At the r2SCAN level, KBaOF in R3m, #160 shows a volume of 20.9 A^3/atom. According to r2SCAN, NiCuGa2 in I-4m2 has a volume of 12.5 A^3/atom. According to PET-MAD-S 1.6 (machine-learned potential), Ti10Zn8GaGe in I4/mmm has a volume of 15.2 A^3/atom. At the PET-OMAD-S (machine-learned potential) level, Hf3TiRh2 in P4mm shows a volume of 17.4 A^3/atom. According to HSE06, MgPa2O6 in P-31m, #162 has a volume of 14.3 A^3/atom. According to r2SCAN, Y3Ni6Al2 in Im-3m, #229 has a volume of 15.9 A^3/atom. As measured, it has a volume of 16.10 Å³/atom (diffraction). At the MACE-MPA-0 (machine-learned potential) level, RhCo3Ni2 in Amm2 (+1.2% biaxial strain in the (001) plane) shows a volume of 11.8 A^3/atom. According to PBEsol, Al2B3N5 in R3m (-2.25% biaxial strain in the (0001) plane) has a volume of 7.4 A^3/atom. At the PBEsol level, Mg4ZrSnO8 in P2/m, #10 shows a volume of 11.3 A^3/atom. At the rVV10 level, SO2 in P42/mbc, #135 shows a volume of 14.3 A^3/atom. In experiments on SO2 (Aea2), the volume is 18.45 Å³/atom (143 K, diffraction). At the r2SCAN level, Ba2AlH7 in C2/c, #15 shows a volume of 14.1 A^3/atom. In experiments on Ba2AlH7 (C2/c), the volume is 14.09 Å³/atom (diffraction). At the LDA level, LaCo2B2 in I4/mmm, #139 shows a volume of 12.5 A^3/atom. At the r2SCAN level, ZrO2 in C2/m, #12 shows a volume of 14.9 A^3/atom. As measured, ZrO2 (P21/c) has a volume of 11.73 Å³/atom (298 K, diffraction). According to PBEsol, triclinic CuWO4 in P-1 (+2.4% biaxial strain in the (001) plane) has a volume of 11.3 A^3/atom. Measurements on unstrained CuWO4 (P-1) find a volume of 11.10 Å³/atom (diffraction). At the r2SCAN level, Sr3LaSi8 in P-4m2, #115 shows a volume of 22.6 A^3/atom. At the r2SCAN+rVV10 level, RbAgPuTeSe2 in P21/m, #11 shows a volume of 30.9 A^3/atom.